Computed values

[r2SCAN] IrSi–SiGe (110) interface: interface energy per unit area = 1.14 J/m²
[PBEsol+DMFT] ScTiCoZn [P4mm], on the lattice of ScZrCoZn: maximum long-time d-shell magnetic moment in the paramagnetic phase = 0.481 μ_B, max. instantaneous d moment = 1.690 μ_B, mass enhancement factor = 1.463
[r2SCAN] calcium zinc oxysulfide (CaZnOS) [P6₃mc, no. 186]: r2SCAN band gap before spin-orbit correction = 3.39 eV; vs measured: band gap 3.7 eV (experimental value quoted from Sambrook et al. 2007)
[r2SCAN+D4] HfBi₂ [P-3m1, no. 164]: formation enthalpy = -0.08 eV atom⁻¹
[r2SCAN+U] EuCrAmSnO6 [F-43m]: bare plasma frequency ωpl = 0.90 eV, Fermi-surface rms average of vF = 0.58 ×10⁵ m/s, product of resistivity and mean free path = 39.3 ×10⁻¹⁶ Ω m², spin polarisation of the current = 100 %
[r2SCAN] CaSi–BAs (110) interface: interface energy per unit area = -0.32 J/m²
[r2SCAN] Pd8As2Te [C2/m]: ρ × λ (worst axis) = 28.8 ×10⁻¹⁶ Ω m²
[r2SCAN] MnCo₂ [P-3m1, no. 164], nitrogen interstitial: binding energy of an extra nitrogen atom to the host lattice = -0.51 eV, change in cell volume induced by one extra nitrogen atom = 6.7 Å3, change in total cell magnetisation on addition of one nitrogen atom = -0.31 μ_B
[r2SCAN] Zn₄InSn [F-43m, no. 216] (remark: elastically unstable): C11 = 59.7 GPa, C12 = 68.2 GPa, C44 = 0.6 GPa
[r2SCAN+rVV10] KZnSb (11-24) [P6₃/mmc, no. 194], KZnSb termination above KZnSb, from the bulk band edges: surface electron affinity = 2.73 eV
[HSE06] MoIr₅ [Cmmm, no. 65]: frequency of the lowest Γ-point optical mode (negative values denote imaginary frequencies) = 88.62 cm^-1
[r2SCAN+rVV10] C6H4N3Cl [P-1]: E_above_hull = 349 meV atom⁻¹, cohesive energy per atom = 5.05 eV atom⁻¹, theoretical density = 1.78 g/cm3